lanthanum cobalt phosphide oxide [P4/nmm, No. 129], double counting: fixed, kelvin: 600 / r2SCAN+DMFT at 600 K with a fixed double counting, paramagnetic / PM-state E_gap (DMFT) 0.0 eV; vs measured: LaCoPO (P4/nmm): band gap = 0 eV (metallic, no gap)
Fe₄Co₈Al₃P [Pm-3m, No. 221], double counting: fixed, kelvin: 600 / r2SCAN+DMFT at 600 K with a fixed double counting, paramagnetic / PM-state E_gap (DMFT) 0.0 eV / maximum single-axis long-lived local moment of the paramagnetic phase from DMFT 2.50 μB / largest instantaneous local magnetic moment along one axis from DMFT 2.74 μB
Hf4VO8 [Pmmn], double counting: following, bands: pbesol, kelvin: 600 / PBEsol+DMFT at 600 K, paramagnetic / PM-state E_gap (DMFT) 0.0 eV / DMFT quasiparticle mass enhancement m*/mb 1.95 / γ per formula unit (DMFT) 16.0 mJ/(mol K²) / maximum single-axis long-lived local moment of the paramagnetic phase from DMFT 0.96 μB / largest instantaneous local magnetic moment along one axis from DMFT 2.17 μB
Sc₂Mn₃Si [P6₃/mmc, No. 194], j: 0.73, double counting: fixed, bands: r2scan, kelvin: 600 / r2SCAN+DMFT at 600 K with J = 0.73 eV and a fixed double counting, paramagnetic / PM-state E_gap (DMFT) 0.0 eV / maximum single-axis long-lived local moment of the paramagnetic phase from DMFT 0.85 μB / largest instantaneous local magnetic moment along one axis from DMFT 2.25 μB
Ca₂La₄Ni₃N₆ [I4/mmm, No. 139] / PBEsol+DMFT at 600 K with a fixed double counting, paramagnetic / PM-state E_gap (DMFT) 0.0 eV / DMFT quasiparticle mass enhancement m*/mb 1.53 / γ per formula unit (DMFT) 22.8 mJ/(mol K²) / largest instantaneous local magnetic moment along one axis from DMFT 1.08 μB / maximum single-axis long-lived local moment of the paramagnetic phase from DMFT 0.25 μB
CsTi3Bi5 [P6/mmm], double counting: fixed, kelvin: 600 / PBEsol+DMFT at 600 K with a fixed double counting, paramagnetic / PM-state E_gap (DMFT) 0.0 eV / DMFT quasiparticle mass enhancement m*/mb 1.20 / γ per formula unit (DMFT) 17.3 mJ/(mol K²) / maximum single-axis long-lived local moment of the paramagnetic phase from DMFT 0.30 μB / largest instantaneous local magnetic moment along one axis from DMFT 1.66 μB
Mg₂FeCoGe₂ [P-4m2, No. 115], double counting: fixed, bands: r2scan, kelvin: 600 / r2SCAN+DMFT at 600 K with a fixed double counting, paramagnetic / PM-state E_gap (DMFT) 0.0 eV / maximum single-axis long-lived local moment of the paramagnetic phase from DMFT 0.69 μB / largest instantaneous local magnetic moment along one axis from DMFT 1.91 μB
V₅CrGa₃N₃ [P31m, No. 157], double counting: following, bands: pbesol, kelvin: 600 / PBEsol+DMFT at 600 K, paramagnetic / PM-state E_gap (DMFT) 0.0 eV / maximum single-axis long-lived local moment of the paramagnetic phase from DMFT 1.87 μB / largest instantaneous local magnetic moment along one axis from DMFT 2.66 μB
Zr₃Ti₂Fe₂Pd₄Sn₅ [P4₂/nmc, No. 137], double counting: fixed, bands: r2scan, kelvin: 600 / r2SCAN+DMFT at 600 K with a fixed double counting, paramagnetic / PM-state E_gap (DMFT) 0.0 eV / maximum single-axis long-lived local moment of the paramagnetic phase from DMFT 0.73 μB / largest instantaneous local magnetic moment along one axis from DMFT 1.84 μB
NdFeRu [Imma, No. 74] / r2SCAN+DMFT at 600 K with a fixed double counting, paramagnetic (remark: 4f levels left out; 4f moments left out) / PM-state E_gap (DMFT) 0.0 eV / largest instantaneous local magnetic moment along one axis from DMFT 2.41 μB / maximum single-axis long-lived local moment of the paramagnetic phase from DMFT 1.86 μB
Sc2MoFe3 [P63/mmc], j: 1.04, double counting: fixed, bands: r2scan, kelvin: 600 / r2SCAN+DMFT at 600 K with J = 1.04 eV and a fixed double counting, paramagnetic / PM-state E_gap (DMFT) 0.0 eV / maximum single-axis long-lived local moment of the paramagnetic phase from DMFT 0.96 μB / largest instantaneous local magnetic moment along one axis from DMFT 2.10 μB
Ti₂Co₃CuGa₂ [Pn-3m, No. 224], double counting: fixed, bands: pbesol, kelvin: 600 / PBEsol+DMFT at 600 K with a fixed double counting, paramagnetic / PM-state E_gap (DMFT) 0.0 eV / DMFT quasiparticle mass enhancement m*/mb 1.76 / γ per formula unit (DMFT) 34.3 mJ/(mol K²) / maximum single-axis long-lived local moment of the paramagnetic phase from DMFT 0.42 μB / largest instantaneous local magnetic moment along one axis from DMFT 1.60 μB
HfCoSi [Pnma] / PBEsol+DMFT at 600 K with a fixed double counting, paramagnetic / PM-state E_gap (DMFT) 0.0 eV / DMFT quasiparticle mass enhancement m*/mb 1.25 / γ per formula unit (DMFT) 7.1 mJ/(mol K²) / largest instantaneous local magnetic moment along one axis from DMFT 1.41 μB / maximum single-axis long-lived local moment of the paramagnetic phase from DMFT 0.20 μB
LaMnGa₃ [Pm-3m, No. 221], double counting: fixed, bands: pbesol, kelvin: 600 / PBEsol+DMFT at 600 K with a fixed double counting, paramagnetic / PM-state E_gap (DMFT) 0.0 eV / DMFT quasiparticle mass enhancement m*/mb 1.60 / γ per formula unit (DMFT) 8.6 mJ/(mol K²) / maximum single-axis long-lived local moment of the paramagnetic phase from DMFT 0.79 μB / largest instantaneous local magnetic moment along one axis from DMFT 2.13 μB
CrCoAl2 [P4/mmm], double counting: fixed, bands: r2scan, kelvin: 600 / r2SCAN+DMFT at 600 K with a fixed double counting, paramagnetic / PM-state E_gap (DMFT) 0.0 eV / maximum single-axis long-lived local moment of the paramagnetic phase from DMFT 2.32 μB / largest instantaneous local magnetic moment along one axis from DMFT 2.90 μB
Fe₉O₁₀ [P-1, No. 2], double counting: fixed, bands: pbesol, kelvin: 600 / PBEsol+DMFT at 600 K with a fixed double counting, paramagnetic / PM-state E_gap (DMFT) 0.0 eV / maximum single-axis long-lived local moment of the paramagnetic phase from DMFT 4.12 μB / largest instantaneous local magnetic moment along one axis from DMFT 4.17 μB
Ti₃Mo [Pm-3n, No. 223], double counting: fixed, bands: r2scan, kelvin: 600 / r2SCAN+DMFT at 600 K with a fixed double counting, paramagnetic / PM-state E_gap (DMFT) 0.0 eV / DMFT quasiparticle mass enhancement m*/mb 1.18 / maximum single-axis long-lived local moment of the paramagnetic phase from DMFT 0.23 μB / largest instantaneous local magnetic moment along one axis from DMFT 1.76 μB
B2 MnZn / r2SCAN+DMFT at 600 K with a fixed double counting, paramagnetic / PM-state E_gap (DMFT) 0.0 eV / largest instantaneous local magnetic moment along one axis from DMFT 3.27 μB / maximum single-axis long-lived local moment of the paramagnetic phase from DMFT 3.03 μB
Ni₂Pd₃ [I4/mmm, No. 139], double counting: fixed, kelvin: 600 / PBEsol+DMFT at 600 K with a fixed double counting, paramagnetic / PM-state E_gap (DMFT) 0.0 eV / maximum single-axis long-lived local moment of the paramagnetic phase from DMFT 0.70 μB / largest instantaneous local magnetic moment along one axis from DMFT 1.06 μB
Co3Ni4 [Immm] / r2SCAN+DMFT at 600 K with a fixed double counting, paramagnetic / PM-state E_gap (DMFT) 0.0 eV / largest instantaneous local magnetic moment along one axis from DMFT 1.61 μB / maximum single-axis long-lived local moment of the paramagnetic phase from DMFT 0.88 μB
AgNiO3 [Cmmm], double counting: fixed, bands: r2scan, kelvin: 600 / r2SCAN+DMFT at 600 K with a fixed double counting, paramagnetic / PM-state E_gap (DMFT) 0.0 eV / DMFT quasiparticle mass enhancement m*/mb 1.50 / γ per formula unit (DMFT) 7.4 mJ/(mol K²) / maximum single-axis long-lived local moment of the paramagnetic phase from DMFT 0.29 μB / largest instantaneous local magnetic moment along one axis from DMFT 1.22 μB
ThFe2B2 [Fddd], double counting: fixed, bands: pbesol, kelvin: 600 / PBEsol+DMFT at 600 K with a fixed double counting, paramagnetic / PM-state E_gap (DMFT) 0.0 eV / DMFT quasiparticle mass enhancement m*/mb 1.23 / γ per formula unit (DMFT) 6.3 mJ/(mol K²) / maximum single-axis long-lived local moment of the paramagnetic phase from DMFT 0.16 μB / largest instantaneous local magnetic moment along one axis from DMFT 1.70 μB
CoPd5Ge2Si [Amm2], double counting: fixed, bands: r2scan, kelvin: 600 / r2SCAN+DMFT at 600 K with a fixed double counting, paramagnetic / PM-state E_gap (DMFT) 0.0 eV / maximum single-axis long-lived local moment of the paramagnetic phase from DMFT 0.80 μB / largest instantaneous local magnetic moment along one axis from DMFT 1.56 μB
Li₂CoNi₆Ga₃ [P-3m1, No. 164], double counting: fixed, bands: r2scan, kelvin: 600 / r2SCAN+DMFT at 600 K with a fixed double counting, paramagnetic / PM-state E_gap (DMFT) 0.0 eV / maximum single-axis long-lived local moment of the paramagnetic phase from DMFT 1.03 μB / largest instantaneous local magnetic moment along one axis from DMFT 1.63 μB